Calculated properties

orthorhombic CaTiO3 (Pnma) / r²SCAN / electric field gradient (EFG) Vzz at calcium nuclei: -2.02 ×10²¹ V/m² / Ca quadrupolar asymmetry parameter ηQ: 0.45 / Ca quadrupolar coupling constant CQ (absolute value): 1.99 MHz / frequency of the uppermost Ca NQR line: 0.418 MHz / electric field gradient (EFG) Vzz at titanium nuclei: -0.55 ×10²¹ V/m² / Ti quadrupolar asymmetry parameter ηQ: 0.82; vs lab value: field gradient asymmetry 0.75 (for Ca, by solid-state nuclear magnetic resonance, on a powder), quadrupole coupling 2.09 MHz (for Ca, for ⁴³Ca, by solid-state nuclear magnetic resonance, on a powder)